1. B3 O9 Sr3 V1 [R-3]: r2SCAN+SOC spin magnetisation 0.12 T
2. Mn1 Pd9 Zr2 [P4/mmm]: r2SCAN+SOC spin magnetisation 0.27 T
3. Mn1 Pd7 Sb2 [I4/mmm]: r2SCAN+SOC spin magnetisation 0.31 T
4. Ga1 Ni2 Pt6 [C2/m]: r2SCAN+SOC spin magnetisation 0.24 T
5. Cu1 Ni2 Pd3 [P4/mmm]: r2SCAN+SOC spin magnetisation 0.39 T
6. Cr2 Se6 Ta1 [C2/m]: r2SCAN+SOC spin magnetisation 0.31 T
7. Al1 Fe2 Mn1 [P4/mmm]: r2SCAN+SOC spin magnetisation 1.86 T; vs lab value: Al1 Fe2 Mn1 (Fm-3m): saturation moment per atom 0.33 μB (spontaneous magnetisation)
8. MnRhP [Pnma]: r2SCAN+SOC spin magnetisation 0.96 T; vs lab value: MnRhP (P-62m): saturation moment per atom 1 μB (4.2 K, magnetization)
9. Co1 Fe2 Ni8 [C2/m]: r2SCAN+SOC spin magnetisation 1.34 T
10. L10 NiCu: r2SCAN+SOC spin magnetisation 0.20 T
11. Co1 Cu1 Ni4 [P4/mmm]: r2SCAN+SOC spin magnetisation 0.83 T
12. Mn1 Ru1 Zr2 [Fm-3m]: r2SCAN+SOC spin magnetisation 0.36 T
13. ZnMn2GeO6 [R3]: r2SCAN+SOC spin magnetisation 0.92 T
14. Cr2 Ni1 Rh6 [Fmmm]: r2SCAN+SOC spin magnetisation 0.19 T
15. Cr1 F8 Sr2 [C2/m]: r2SCAN+SOC spin magnetisation 0.14 T
16. Co1 Ni1 Pd1 [I4mm]: r2SCAN+SOC spin magnetisation 0.95 T
17. Cu2 Pd8 Rh1 [C2/m]: r2SCAN+SOC spin magnetisation 0.21 T
18. Ba1 Ni1 P2 Ru1 [I-4m2]: r2SCAN+SOC spin magnetisation 0.07 T
19. Fe1 Ru1 Ta1 Zr1 [P4mm]: r2SCAN+SOC spin magnetisation 0.19 T
20. Ni1 Pd3 [Pmm2]: r2SCAN+SOC spin magnetisation 0.40 T
21. Ni6Pt2Sb [P-1]: r2SCAN+SOC spin magnetisation 0.35 T